At the MACE-MPA-0 (machine-learned potential) level, Ca1 Nb1 O6 Sr2 (space group C2/m, #12) shows a cell volume per atom of 14.8 Å³/atom.

According to PBEsol, Reuss's bound at 300 K, on the crystal relaxed again in that, Y-124 (Y-124) has an incompressibility of 107 GPa. Measurements on it find a bulk modulus of 118 GPa (powder, neutron diffraction).

At the HSE06+D3(BJ) level, C18H12N2O2 (space group C2, #5) (under 6 GPa pressure) shows a calculated band gap Eg of 3.46 eV.

At the DFT (PBEsol) level, Lu5HfN6 (space group C2/m) shows a cell volume per atom of 12.7 Å³/atom.

According to MS1, BeCu2SnTe4 (space group I-42m) has a density of electronic states g(E) within roughly 0.4 eV on either side of the Fermi level of 0.168 states/eV per atom.

At the r2SCAN meta-GGA level, Pu3O5N (space group C2/c) shows a magnetic moment per atom of 1.22 Bohr magnetons per atom.

According to r2SCAN meta-GGA, CsCl-type lead sulfide (under 6 GPa pressure) has a calculated band gap Eg of 0.00 eV. In experiments on PbS (Fm-3m) at ambient pressure, the band gap is 0.41 eV (direct).

According to r2SCAN meta-GGA, N4 Ti1 W3 (space group Pm-3m, #221) has a bulk modulus of 359 GPa.

At the r2SCAN meta-GGA level, ZnTcO3 (space group R3c) (temperature: 300) shows a fractional four-phonon contribution to the inverse lifetime of heat-carrying phonons at room temperature from Boltzmann transport theory at the r2SCAN level of 32.7 % and a phonon MFP at 50% of cumulative κL at room temperature from the Boltzmann transport equation with r2SCAN of 6.9 nm.

At the r2SCAN meta-GGA level, Mg5Pd6Sb (space group Cmmm) shows a bare Drude plasma energy of 5.55 eV, an unscreened plasma energy (minimum over polarisation directions) of 5.32 eV, a lowest plasmon excitation energy of 14.68 eV, a −Re(ε)/Im(ε) at a wavelength of 633 nm of 0.95, an opaque-surface solar absorptance α_sol of 31 % and a visible light transmission (VLT) through a 10 nm film of 45 %.

According to r2SCAN+U, Cu1 Mn1 Np2 O8 (space group P-1, #2) has a calculated band gap Eg of 1.01 eV.

At the r2SCAN meta-GGA level, CaY2Ga6 (space group P6/mmm) shows an ε′(633 nm) of -3.0 and an absorptive part ε2 of the complex permittivity for 633 nm light of 19.

According to r2SCAN + spin-orbit coupling, n-type carriers in Ba1 O8 P2 Zr1 (space group P-3m1, #164) has a Seebeck coefficient α for a doping density of 1e+18/cm³ at 900 K of -653 uV/K, a Seebeck coefficient α for a doping density of 1e+19/cm³ at 900 K of -455 uV/K, a Seebeck coefficient α for a doping density of 1e+20/cm³ at 900 K of -262 uV/K and a Seebeck coefficient α for a doping density of 1e+21/cm³ at 900 K of -107 uV/K.

At the r2SCAN meta-GGA level, Ni4 P2 Ti1 (space group P4_2/mnm, #136) shows a magnetization of 0.10 T and a spin polarization at EF of 0.0 %.

At the r2SCAN+rVV10 level, a (201)-oriented surface of Hg1 Li1 Rb1 Te2 (space group Pnma, #62) (remark: may be polar) shows a surface formation energy of 0.36 J m⁻².

According to r2SCAN+rVV10, Mn1 Na2 Se2 (space group Ibam, #72) has a hole effective mass along c of 2.1 m_0, an effective mass of holes in the b direction of 4.0 m_0 and a hole effective mass along [100] of 10 m_0.

At the r2SCAN meta-GGA level, Ti3NiPt2Ga2Al (space group Amm2) shows a ρλ along the worst axis of 403 ×10⁻¹⁶ Ω m².

According to r2SCAN meta-GGA, Cr2GaGe (space group Cmmm) has a mass per unit volume of 6.24 g/cm^3, a decomposition energy (negative if stable) of 66 meV atom⁻¹, an E_coh of 3.43 eV/atom and a density of states at the Fermi level of 0.29 per eV per atom.

At the r2SCAN meta-GGA level, In4 Mn1 Rh5 (space group P4/mmm, #123) shows an ε′(633 nm) of -1.7 and an absorptive part ε2 of the complex permittivity for 633 nm light of 20.

According to r2SCAN meta-GGA, Ag1 F4 Pd1 (space group I4/mcm, #140) has an optical reflectivity R at 450 nm of 9 %, an optical reflectivity R at 550 nm of 23 %, an optical reflectivity R at 633 nm of 19 % and an optical reflectivity R at 650 nm of 18 %.

According to r2SCAN meta-GGA, ordered Hf0.5Zr1.5Sb (space group P-4m2, #115) has an ε′(633 nm) of 3.0 and an absorptive part ε2 of the complex permittivity for 633 nm light of 21.

At the DD-RSH-CAM level, Se on the Cd site in ordered Cd0.2Zn0.8Se (space group I-4m2, #119) (remark: further charges may be stable) shows a charge-state transition level (2+/+) referenced to the VBM of 0.35 eV, a charge-state transition level (2+/+) under the CBM of 2.35 eV, a charge-state transition level (+/0) referenced to the VBM of 0.69 eV, a charge-state transition level (+/0) under the CBM of 2.02 eV, a charge-state transition level (0/2-) referenced to the VBM of 2.12 eV and a charge-state transition level (0/2-) under the CBM of 0.58 eV.

At the r2SCAN meta-GGA level, As1 Pt1 Y1 (space group P6_3/mmc, #194) shows a plasma frequency of 3.0 eV, an rms electron speed at EF of 0.54 ×10⁶ m/s, a D(EF) including both spins of 0.24 per eV per atom, a λe-ph of 0.32, a transport electron-phonon coupling constant of 0.35 and an energy below which phonons contribute 50% of the transport coupling constant λtr of 11 meV.

At the r2SCAN meta-GGA level, ordered AgGa0.5Al0.5Se2 (space group I-4, #82) shows a lowest ω_opt(Γ) (< 0 if imaginary) of 26.36 cm-1, a κl,avg (300 K) of 0.911 W/m-K, a lattice contribution to the thermal conductivity normal to the c axis at room temperature of 0.972 W/m-K, a lattice contribution to the c-axis thermal conductivity at room temperature of 0.789 W/m-K and a mean phonon thermal conductivity κph at room temperature, excluding phonon-isotope scattering of 0.914 W/m-K.

According to r2SCAN+rVV10, ordered Rb0.2K0.8I (space group I4/mmm, #139) has an average electron effective mass of 0.34 m_0.

According to DFT (PBEsol), Co1 Ga1 Mn2 (space group F-43m, #216) (+1.6% biaxial strain parallel to (111)) (remark: doubtful) has a magnetic moment per atom of 0.50 Bohr magnetons per atom. Experimentally, unstrained Co1 Ga1 Mn2 (F-43m) has a saturation moment per atom of 0.5125 μB (polycrystal, 5 K, SQUID VSM magnetisation).

According to r2SCAN + spin-orbit coupling, positive charge carriers (holes) in Au1 Ca2 N1 (space group Cmcm, #63) (remark: The undoped crystal's own electrons and holes change the coefficient by 10 μV/K or more up to 10²⁰ per cm³ at 300 K, up to 10²⁰ at 600 K and up to 10²¹ at 900 K, and the second set's often at heavier doping and lower temperature too. Those values, of which some even have their sign reversed, hang on the overlap, and on giving electrons and holes the same relaxation time. r2SCAN can close a real gap. HSE06 gives these bands no gap) has a Seebeck coefficient α for a doping density of 1e+18/cm³ at 900 K of -16 uV/K, a Seebeck coefficient α for a doping density of 1e+19/cm³ at 900 K of -14 uV/K and a Seebeck coefficient α for a doping density of 1e+21/cm³ at 900 K of 35 uV/K.

According to r2SCAN+U, CrF3 (chromium(III) fluoride) (space group R-3c, #167) has an enthalpy of formation of -3.04 eV/atom. When it is measured, the formation enthalpy is -277 kcal/mol (298 K).

At the r2SCAN meta-GGA level, Cs1 K2 O8 P2 Yb1 (space group P-3m1, #164) shows a magnetic moment per atom of 0.07 Bohr magnetons per atom.

At the r2SCAN+U level, Ca2 Cr1 F6 (space group P4_2/mnm, #136) shows a mean local plus induced spin moment per Cr atom of 4 μB.

According to r2SCAN with HSE06 band edges, an Al interstitial in B3 aluminum phosphide has a charge-state transition level (+/0) referenced to the VBM of 2.24 eV and a charge-state transition level (+/0) under the CBM of 0.05 eV.

According to r2SCAN meta-GGA, Ni1 V3 (space group Pm-3n, #223) has a bare Drude plasma energy of 2.52 eV, an unscreened plasma energy (minimum over polarisation directions) of 2.41 eV, a lowest plasmon excitation energy of 10.74 eV, a −Re(ε)/Im(ε) at a wavelength of 633 nm of 0.35, an opaque-surface solar absorptance α_sol of 32 % and a visible light transmission (VLT) through a 10 nm film of 13 %.